Simulation summary

With PET-OMat-S (machine-learned potential), we obtain for orthorhombic BaSi₂ (Pnma, no. 62) ([001] axis strained uniaxially by +1%) a volume per atom of 30 Å³/atom. When unstrained BaSi2 (Pnma) is measured, the volume is 29.03 Å³/atom (diffraction).

With AM05, we obtain for MgCd₂ZnTe₄ (R3m, no. 160) a volume per atom of 33 Å³/atom.

Calculations on KYSiS₄ (P2₁, no. 4) with r²SCAN yield a vibrational Helmholtz free energy at 50 K of 42 meV/atom, a vibrational Helmholtz free energy at 100 K of 38 meV/atom, a vibrational Helmholtz free energy at 200 K of 22 meV/atom, a vibrational Helmholtz free energy at 298 K of -5 meV/atom, a vibrational Helmholtz free energy at 600 K of -126 meV/atom and a vibrational Helmholtz free energy at 1000 K of -345 meV/atom.

Calculations on Cmcm ZrSi₂(010)/Pmc2₁ AlGaN₂(100) [wurtzite (11-20)] with r²SCAN+rVV10 with HSE06 band edges (remark: this method failed a lab check: a barrier's change between two metals on one substrate) yield an n-SBH of 1.42 eV and a p-SBH of 2.97 eV.

Calculations on LuPdIn (P-62m, no. 189) with r²SCAN yield a real part of the dielectric function at 633 nm of -2.0 and an ε″(633 nm) of 17.

Calculations on Ti₂FeCo₂Sb₃ (P3m1, no. 156) with r²SCAN yield a maximum local magnetic moment of 3.12 μB, a magnetic polarization J of 0.00 T and an E(lowest non-FM order) − E(FM) of -173 meV per magnetic atom.

With r²SCAN, we obtain for PtCu (P4/mmm, no. 123) a shear modulus G of 64 GPa and a Young's modulus of elasticity of 176 GPa.

Calculations on ScCuGe₂ (Cmcm, no. 63) with r²SCAN yield an unscreened Drude plasma energy of 4.31 eV, an unscreened plasma energy (minimum over polarisation directions) of 2.85 eV, a position of the lowest plasmon resonance of 15.91 eV, a negative of the ratio of the real to the imaginary part of the permittivity at 633 nm of 0.14, a solar absorptance of an opaque sample of 37 % and a T_vis of a 10 nm film of 20 %.

With PET-OMAD-S (machine-learned potential), we obtain for ordered Sn₀.₈₇₅Si₀.₁₂₅ (R3m, no. 160) (+1.5% equibiaxial strain in (11-20), other strain components zero) a min. optical phonon freq. at Γ (imag. as negative) of 27.32 cm^-1.

Calculations on ordered Zn₀.₅Hg₀.₅S (P3m1, no. 156) with HSE yield a min. optical phonon freq. at Γ (imag. as negative) of 24.58 cm^-1.

With HSE, we obtain for KCl₃ (P-1, no. 2) a calculated smallest direct gap of 4.032 eV.

Calculations on TaTiSi₂ (Pmn2₁, no. 31) with LDA yield a calculated electronic band gap of 0.0 eV.

With r²SCAN, we obtain for TiMnPd₄ (C2/m, no. 12) a Ti-site Vzz of -1.86 ×10²¹ V/m², an EFG asymmetry (Ti) of 0.97, a Ti quadrupolar coupling magnitude of 11.1 MHz, a frequency of the uppermost Ti NQR line of 2.14 MHz, a Mn-site Vzz of -1.85 ×10²¹ V/m² and an EFG asymmetry (Mn) of 0.39.

Calculations on Mg₆CoO₈ (Fm-3m, no. 225) with r²SCAN+U yield an average Bader volume per Mg atom of 4.5 Å3, an average Bader volume per Co atom of 6.6 Å3 and an average Bader volume per O atom of 13.9 Å3.

Calculations on the point defect Ga_Ge in orthorhombic BaGe₂ (Wyckoff 4c, x = 0.42, y = 0.25, z = 0.59) with r²SCAN with HSE06 band edges yield a no. of unpaired e⁻ (charge 0) of 1 and a no. of unpaired e⁻ (charge -1) of 0.00.

With r²SCAN+U, we obtain for CaNiF4 (C2/c) a distance to the convex hull of 48 meV/atom and a ρ_calc of 3.90 g cm⁻³.

Calculations on P6₃/mmc Ru(10-11)/Pmc2₁ AlInN₂(010) [wurtzite (10-10)] with r²SCAN+rVV10 yield a shortest nearest-neighbour distance across the interface of 2.24 Å and an interface dipole potential step ΔV of 1.04 eV.

Calculations on hauerite (MnS₂) with r²SCAN yield a S quadrupolar coupling magnitude of 40.5 MHz and a frequency of the uppermost S NQR line of 20.3 MHz.

Calculations on the point defect Hf_Zr in MgZrF₆ (Fm-3m, no. 225) (1 of 4 replaced) with r²SCAN yield a length of lattice vector a of 7.973 Å, a doped-site bond distance d_avg, averaged over the 6 nearest neighbours of 2.001 Å and a change in cell volume per atom of -0.254 %.

Calculations on Gd₂SnI₂ (P-3m1, no. 164) (for T = 600 K) with r²SCAN+rVV10 yield a lattice thermal conductivity κL in the a direction of 2.3 W m⁻¹ K⁻¹, a lattice thermal conductivity along [010] of 2.3 W m⁻¹ K⁻¹ and a κph ∥ c of 0.34 W m⁻¹ K⁻¹.

With r²SCAN, we obtain for Sr₂Ir₃PdGa₄ (P-4m2, no. 115) an ε″ (interband, 3 eV) of 10 and an ε″ (interband, 5 eV) of 4.8.

Calculations on NbTa₂C₂ (R-3m, no. 166) (in the unit cell of NbV₂C₂) with GGA-PBEsol (remark: without LO-TO splitting) yield a highest Γ-point phonon frequency of 782 cm^-1.

Calculations on TiTa₂W₈ (C2/m, no. 12) with r²SCAN yield a hyperbolic spectral bandwidth Δ(ħω) of 0.00 eV and an interband ε2 averaged over 800–2500 nm of 42.

Calculations on Cs2SnAs2O6 (P-3m1) (at 600 K) with r²SCAN yield a frequency below which phonons contribute 50% of κL of 88 cm^-1 and a frequency below which phonons contribute 90% of κL of 385 cm^-1.

With r²SCAN shifted to the HSE06 gap + spin-orbit coupling, we obtain for Cs₂NaTlSb₂ (Ibam, no. 72) a n∞ of 3.08, a high-frequency dielectric constant ε∞ of 9.49, a real part of the complex refractive index at 589 nm of 3.17, an optical birefringence (λ → ∞) of 0.374, a birefringence at 589 nm of 0.801 and an absorption threshold for vertical transitions at α = 1 μm⁻¹ of 1.02 eV.

Calculations on Be2SnSiAs4 (I-4) with r²SCAN yield an electron effective mass for density of states calculations of 0.34 m_0, an effective density of states for electrons at room temperature of 4.9e+18 cm^-3, an energy separation to the next conduction band of 0.33 eV, an effective hole mass of 0.30 m_0, a mdh* of 0.75 m_0 and a valence band effective density of states Nv at room temperature of 1.6e+19 cm^-3.

Calculations on CdB2O4 (Cccm) with r²SCAN yield a volume per atom of 9 Å³/atom.

With GGA-PBEsol, we obtain for NaBaHfNbO₆ (F-43m, no. 216) a calculated smallest direct gap of 2.435 eV.

Calculations on scheelite-type CaCrO₄ with r²SCAN yield a Ca-site Vzz of -1.31 ×10²¹ V/m², an EFG asymmetry (Ca) of 0.00, a Ca quadrupolar coupling magnitude of 1.29 MHz, a frequency of the uppermost Ca NQR line of 0.277 MHz, a Cr-site Vzz of 2.89 ×10²¹ V/m² and an EFG asymmetry (Cr) of 0.00. In experiments on CaCrO4 (I41/amd), the quadrupole coupling is 0.96 MHz (for Ca, for ⁴³Ca, by solid-state nuclear magnetic resonance, on a powder).

With r²SCAN + spin-orbit coupling, we obtain for free carriers (electrons) in La₂W₃O₁₂ (C2/c, no. 15) a maximum power factor divided by relaxation time at room temperature of 4.6 ×10¹⁰ W/(m K² s), a maximum power factor divided by relaxation time at 600 K of 6.3 ×10¹⁰ W/(m K² s) and a maximum power factor divided by relaxation time at 900 K of 6.6 ×10¹⁰ W/(m K² s).

Calculations on MgNiPdF₆ (P4₂nm, no. 102) with r²SCAN+U yield a volume per atom of 12 Å³/atom.

With r²SCAN+rVV10 with HSE06 band edges, we obtain for Pmmn TaNi₃(010)/F-43m ZnTe(110) (remark: this method failed a lab check: a barrier's change between two metals on one substrate) an n-SBH of 0.91 eV and a p-SBH of 1.12 eV.